Computed values

Q: What does HSE06 give for the hydrogen interstitial paired with a nitrogen vacancy defect (H_{i}–Vac_{N}) in β-silicon nitride (remark: the host may rearrange around v_N–H_i(0))?
A: The complex binding energy for Vac_{N}[1-] + H_{i}[1+] -> (Vac_{N}-H_{i})[0] (positive means attraction) is 2.74 eV.

Q: What does PBEsol give for orthorhombic PdNi2AgIn2 in Cmmm?
A: The formation energy from the elements is -0.05 eV atom⁻¹.

Task: estimate the PBEsol result for HfSi2GeO8 in Cmm2 (at 4.5 GPa) (remark: doubtful: two programs disagree under PBEsol).
Answer: lowest zone-centre optic mode frequency (negative when imaginary) 18.52 1/cm

Q: What does HSE06 give for Rb2Ge2Se5 in P21/c?
A: The computed band gap is 2.93 eV.

Q: What does r2SCAN give for TaBeB in P63/mmc?
A: The density ρ is 11.26 g/cm3, the decomposition energy ΔE_d (compound minus competing phases) is 18 meV atom⁻¹, the cohesion energy is 6.66 eV atom⁻¹ and the DOS at the Fermi level is 0.08 per eV per atom.

Task: estimate the r2SCAN result for tetragonal ScW in P4/mmm.
Answer: maximum local magnetic moment 1.34 μB, magnetization 0.00 T, magnitude of the spin polarization at the Fermi level 0.00 % and FM stabilisation energy against the most favourable competing order -80 meV per magnetic atom

Task: estimate the r2SCAN result for tetragonal Pd12Ag3Ge in P4/mmm.
Answer: average Bader volume per Pd atom 15.5 Å³, average Bader volume per Ag atom 15.0 Å³ and average Bader volume per Ge atom 13.1 Å³

Task: estimate the HSE06+D3 result for rhombohedral Cs2AgGaF6 in R-3m.
Answer: computed E_g^dir 4.97 eV, density ρ 5.19 g/cm3 and decomposition energy ΔE_d (compound minus competing phases) 14 meV atom⁻¹

Task: estimate the r2SCAN result for Tm3Mg2Al2 in Cmmm.
Answer: Al quadrupolar coupling constant C_Q (absolute value) 7.39 MHz and highest Al NQR frequency 2.20 MHz

Q: What does HSE06 give for monoclinic MgPa2O6 in C2/c?
A: The formation energy from the elements is -3.56 eV atom⁻¹.

Q: What does a dielectric-dependent hybrid + spin-orbit coupling give for PbHf0.25Ti0.75O3/Y0.5Bi0.5ScO3, pseudomorphic on SrTiO3(001) (remark: this method failed a lab check: barrier for electrons)?
A: The conduction-band edge of Y0.5Bi0.5ScO3 above that of PbHf0.25Ti0.75O3 is 1.71 eV.

Q: What does r²SCAN, from the optical spectrum give for rhombohedral AuInAl in R-3m?
A: The free-carrier plasma frequency ω_p is 7.61 eV.

Task: estimate the r2SCAN result for tetragonal La2MgPd4Sn3 in P-4m2.
Answer: Mg quadrupolar coupling constant C_Q (absolute value) 6.22 MHz and highest Mg NQR frequency 1.87 MHz

Task: estimate the HSE06 result for monoclinic Sr2AgNpO6 in C2/m.
Answer: computed band gap 1.51 eV

Q: What does PBEsol give for orthorhombic CuSn4 in Ccce (-1% axial strain in the [010] direction)?
A: The computed band gap is 0.00 eV.

Q: What does r²SCAN+rVV10 give for monoclinic Tl2TeO3 (thallium tellurite) in P2_1/c?
A: The computed monolayer energy gap is 3.29 eV, the computed minimum direct band gap of the monolayer is 3.66 eV and the computed monolayer band gap with spin-orbit coupling is 3.17 eV.

Q: What does r²SCAN+U shifted to the HSE06 gap give for monoclinic CuV3(PO4)4 in Pm?
A: The static index of refraction (electronic only) is 1.98, the electronic dielectric constant is 3.91, the n at 589 nm is 1.75, the optical birefringence (λ → ∞) is 0.146, the refractive-index anisotropy at 589 nm is 0.222 and the direct absorption edge (α = 1 μm⁻¹) is 1.80 eV.

Task: estimate the r²SCAN+rVV10 result for rhombohedral Cs4RbK3H8 in R-3m.
Answer: cesium 5p occupation number per atom 6.0, DOS-weighted average of E − E_VBM over occupied Cs 5p states -8.42 eV, rubidium 4p occupation number per atom 6.0, DOS-weighted average of E − E_VBM over occupied Rb 4p states -10.47 eV, potassium 3p occupation number per atom 6.0 and DOS-weighted average of E − E_VBM over occupied K 3p states -13.27 eV

Task: estimate the HSE06 result for a sulfur substitutional on fluorine (SF) in cubic barium fluoride in Fm-3m (remark: further charges may be stable).
Answer: transition level ε(1-/0) measured from the VBM 4.67 eV and transition level ε(1-/0) measured down from the CBM 4.09 eV

Task: estimate the HSEsol result for cubic BaMg3Cd12Te16 in I-43m.
Answer: computed fundamental gap including spin–orbit effects 1.54 eV, density ρ 5.35 g/cm3 and decomposition energy ΔE_d (compound minus competing phases) 43 meV atom⁻¹

Q: What does r2SCAN give for monoclinic Ni2Pd4Cu3 in C2/m?
A: The density of states at the Fermi energy is 0.60 per eV per atom.

Q: What does r2SCAN give for Sc4GaAlO in Cmcm?
A: The d_NN(Sc–O) is 2.12 Å, the d_NN(Sc–Ga) is 2.90 Å and the d_NN(Sc–Al) is 2.93 Å.

Q: What does r2SCAN give for Cu2AlBO4 in I-4?
A: The density ρ is 5.05 g/cm3, the decomposition energy ΔE_d (compound minus competing phases) is 196 meV atom⁻¹ and the cohesion energy is 5.46 eV atom⁻¹.

Task: estimate the r2SCAN result for tetragonal HfPd6Sb in P4/mmm.
Answer: Sb quadrupolar coupling constant C_Q (absolute value) 40.9 MHz and highest Sb NQR frequency 12.3 MHz

Q: What does r2SCAN give for cubic LaRh3C in Pm-3m?
A: The density of states at the Fermi energy is 0.17 per eV per atom.

Measurements on unstrained Y2SiO5 (C2/c) find an optical gap of 6.69 eV (8 K).
Q: What does HSE06 give for X2 phase yttrium orthosilicate ((010) plane strained biaxially by +0.5%)?
A: The computed minimum direct band gap is 6.487 eV.

Task: estimate the r2SCAN result for monoclinic Sr3Pd2O6 in C2/c (remark: without LO-TO splitting).
Answer: highest Γ-point phonon frequency 579 1/cm

Task: estimate the r2SCAN result for rhombohedral KHoS2 in R-3m.
Answer: average electronic permittivity ε_el 4.50, mean static relative permittivity ε_s 11.2, average polar optical phonon energy ħω_po 36 meV and average phonon energy 21 meV

Q: What does r²SCAN+rVV10 give for rhombohedral InSnSe2 in R-3m?
A: The spectral extent of optical hyperbolicity is 0.00 eV and the mean imaginary part of the interband dielectric function from 800 to 2500 nm is 9.5.

Task: estimate the r²SCAN+rVV10 result for a-Si52C40N8 (mass density 2.439 g cm⁻³) (remark: a learned potential made the glass).
Answer: elastic modulus (E) 198.319 GPa, mean bond distance 1.942 Å, E_form 0.115 eV atom⁻¹ and mean normal stress (positive in compression) -10.581 GPa

Task: estimate the r2SCAN result for a lanthanum substitutional on zirconium paired with a lanthanum substitutional on zirconium (LaZr–LaZr) in monoclinic zirconia (remark: the host may rearrange around La_Zr–La_Zr(+2)).
Answer: metastable transition level ε(1+/2+) measured from the VBM -0.28 eV

Q: What does BEEF-vdW give for C6H2B2Cl2O4 in P-1 (remark: doubtful: it includes the strain energy of another functional's geometry)?
A: The formation energy from the elements is -0.82 eV atom⁻¹.